First-principles data

GFN1-xTB (tight binding) gives omega-phase Ti (+3.6% shear strain between [11-20] and [1-100]) a strain energy per atom of 4.009 meV atom⁻¹ and a σ<sub>shear</sub> of 1.918 GPa.

hybrid DFT (HSE06) predicts that double perovskite Sr<sub>2</sub>ZnMoO<sub>6</sub>(1 0 0) (space group I4/m, #87) (terminated by O over O, from the bulk band edges) has a surface ionization potential (IP) of 7.24 eV.

r2SCAN+D3(BJ)-ATM predicts that CsSrCO<sub>3</sub>F (space group P-6m2, #187) (+1.5% biaxial strain in the (11-20) plane) has a lowest zone-center optical phonon frequency (negative if imaginary) of 87.00 1/cm, a direction-averaged optical dielectric constant of 2.432 and a polarization-averaged long-wavelength refractive index of 1.559.

r2SCAN+rVV10 gives monolayer MoS2 on NbSe2 an energy per unit area to separate the interface into unrelaxed slabs of 0.306 J m-2, a vertical separation d<sub>z</sub> at the interface of 3.346 Å, a work function Φ of the contact of 5.791 eV and a shift of the vacuum level caused by the 2D overlayer of -0.157 eV.

DFT (r2SCAN) predicts that cubic perovskite NaMgF<sub>3</sub> has a B/G ratio of 1.64, a longitudinal sound velocity of 6.98 km s⁻¹, a transverse sound velocity of 4.05 km s⁻¹, an average sound speed v<sub>avg</sub> of 4.50 km s⁻¹, a Debye temperature of 589 K and a κ<sub>min</sub> of 1.6 W m⁻¹ K⁻¹.

DFT (r2SCAN) predicts that Fe3Ga (space group Immm) has a compression modulus of 158 GPa.

r2SCAN-L gives CoMn<sub>3</sub>B<sub>2</sub> (space group Fmm2, #42) a D(E) averaged from about 0.2 eV below to about 0.2 eV above E<sub>F</sub> of 0.886 states/eV per atom, a spin polarization ratio near the Fermi energy of 12.89 % and a largest atomic spin magnetic moment of 2.460 μB.

DFT (r2SCAN) gives Mg<sub>5</sub>Pd<sub>4</sub>Al (space group P4/mmm, #123) an average Bader volume per Mg atom of 5.6 Å3, an average Bader volume per Pd atom of 26.7 Å3 and an average Bader volume per Al atom of 27.6 Å3.

r2SCAN, harmonic gives HfTi3N4 (space group Pm-3m) a softest optical mode frequency at the Γ point (r2SCAN, negative for an unstable mode) of 193 1/cm, a highest optical phonon frequency at the Gamma point calculated with r2SCAN without LO/TO splitting of 625 1/cm, a lowest phonon frequency at cell-doubling wave vectors from r2SCAN (negative values denote imaginary modes) of 103 1/cm, a frequency of the leading phonon instability in r²SCAN (negative, 0 if no mode is unstable) of 0 1/cm, a highest frequency in the r²SCAN phonon dispersion of 729 1/cm and an average phonon frequency ⟨ω⟩ calculated with r2SCAN of 364 1/cm.

DFT (PBEsol) gives ZrCoPdIn (space group F-43m, #216) an average volume per atom of 16.3 Å^3/atom.

DFT (r2SCAN) gives Hf<sub>2</sub>Mn<sub>3</sub>Ge (space group R-3m, #166) a formation energy from the elements of -0.32 eV per atom.

DFT (r2SCAN) gives AgPaS<sub>3</sub> (space group Pmc2<sub>1</sub>, #26) an Ag 4d orbital occupancy per atom of 9.8, a centroid of the occupied Ag 4d PDOS (E<sub>F</sub> = 0) of -3.63 eV, a Pa 6d orbital occupancy per atom of 2.7, a Pa 5f orbital occupancy per atom of 1.7, a centroid of the occupied Pa 5f PDOS (E<sub>F</sub> = 0) of -2.01 eV and a S 3p orbital occupancy per atom of 4.4.

DFT (PBEsol) predicts that Fe<sub>2</sub>InGe (space group Fm-3m, #225) (remark: not the ground state) has a formation energy from the elements of 0.24 eV per atom.

DFT (r2SCAN) predicts that SrB<sub>2</sub>O<sub>4</sub> (space group Pbcn, #60) has an average volume per atom of 12.3 Å^3/atom. Experimentally, it has a volume of 12.26 Å³/atom (293 K, diffraction).

r2SCAN+rVV10 with HSE06 band edges gives a F-43m BAs(110)/P2<sub>1</sub>/m ZrSe<sub>3</sub>(001) heterostructure a VBO (BAs relative to ZrSe<sub>3</sub>) of 0.38 eV and a CBO (BAs relative to ZrSe<sub>3</sub>) of 1.19 eV.

DFT (r2SCAN) gives Ni<sub>2</sub>Zn (space group C2/m, #12) a DOS at E<sub>F</sub> of 0.59 per eV per atom.

DFT (r2SCAN) gives 1:2 ordered perovskite Ba<sub>3</sub>MgTa<sub>2</sub>O<sub>9</sub> (at 600 K) a κ<sub>lat</sub> of 3.2 W m⁻¹ K⁻¹, a monoisotopic lattice thermal conductivity of 3.2 W m⁻¹ K⁻¹, a polycrystalline lattice thermal conductivity (100 nm grain size) of 2.7 W m⁻¹ K⁻¹, a phononic thermal diffusivity of 1.1 mm²/s, an isochoric volumetric heat capacity of 2.84 MJ/(m³ K) and a mode-heat-capacity-weighted average anharmonic linewidth as a percentage of frequency of 3.8.

DFT (r2SCAN) gives La<sub>3</sub>Ta<sub>2</sub>N<sub>5</sub>Se<sub>2</sub> (space group I4/mmm, #139) a shear modulus μ of 72.9 GPa, a Young's modulus (Y) of 183 GPa, a Poisson's coefficient ν of 0.26, a density of 8.22 g/cm^3, a bulk modulus of elasticity of 114 GPa and a universal elastic anisotropy index of 0.82.

DFT (r2SCAN) predicts that Th<sub>2</sub>In (space group I4/mcm, #140) has an average volume per atom of 30.8 Å^3/atom.

EAM (force field) gives CoPt2Cu (space group Pmmm) a lowest zone-center optical phonon frequency (negative if imaginary) of 71.42 1/cm.

HSE03 predicts that a (10-10) slab of kotulskite (PdTe) (3.6 Å film) (remark: doubtful: it includes the strain energy of another functional's geometry) has a surface energy of 0.27 J m-2.

HSE06 + SOC predicts that the GaSb0.4375As0.5625/Ga0.5625In0.4375As heterojunction on Ga0.5625In0.4375As(001) has a CBO (Ga0.5625In0.4375As relative to GaSb0.4375As0.5625) of -0.412 eV, a VBO (GaSb0.4375As0.5625 relative to Ga0.5625In0.4375As) of 0.358 eV, a computed band gap E<sub>g</sub> of GaSb0.4375As0.5625 of 0.765 eV and a computed band gap E<sub>g</sub> of Ga0.5625In0.4375As of 0.710 eV.

DFT (r2SCAN) predicts that K<sub>2</sub>CdPdO<sub>4</sub> (space group P2/m, #10) has an average partial charge on potassium by Bader partitioning of 0.82 e, an average partial charge on cadmium by Bader partitioning of 1.22 e, an average partial charge on palladium by Bader partitioning of 1.41 e and an average partial charge on oxygen by Bader partitioning of -1.07 e.

hybrid DFT (HSE06) gives O<sub>F</sub> in fluorite CaF<sub>2</sub> a (-/0) defect level above the top of the valence band of 4.19 eV and a (-/0) defect level below the bottom of the conduction band of 5.26 eV.

DFT (r2SCAN) gives BaB<sub>3</sub>C<sub>2</sub>N (space group Pmma, #51) a magnetization M of 0.00 Bohr magnetons per atom.

r2SCAN+rVV10 predicts that ordered In<sub>0.5</sub>Al<sub>0.5</sub>Se (space group C2/c, #15) has a compression modulus of 25 GPa.

hybrid DFT (HSE06) predicts that Ba3SeO6 (space group R-3) has a computed band-gap energy of 4.58 eV.

BEEF-vdW against the same mixture relaxed again predicts that SrCo<sub>12</sub>B<sub>6</sub> (space group R-3m, #166) (compare: mixture) has a BEEF-vdW decomposition energy ΔE<sub>d</sub> (compound minus competing-phase mixture) of -2 meV atom⁻¹.

r2SCAN+rVV10 gives C<sub>6</sub>H<sub>5</sub>O<sub>3</sub>N (space group P2<sub>1</sub>/m, #11) a N 2p orbital occupancy per atom of 2.6 and a barycentre of the filled part of the N 2p band referenced to the valence band edge E<sub>v</sub> of -7.14 eV.

hybrid DFT (HSE06) gives Al<sub>8</sub>Pb (space group I4/mmm, #139) (on the lattice of Al8Ge) a computed band-gap energy of 0.00 eV.

DFT (r2SCAN) gives ordered TaW<sub>0.2</sub>Mo<sub>0.8</sub> (space group P4/mmm, #123) a spectral position of the reflectivity minimum of 480 nm and a dip reflectance of 47 %.

DFT (r2SCAN) predicts that RaCa<sub>2</sub>O<sub>3</sub> (space group P-3m1, #164) has a density of 5.89 g/cm^3, an E<sub>compound</sub> − E<sub>competing</sub> phases of 131 meV atom⁻¹ and an E<sub>coh</sub> of 5.22 eV per atom.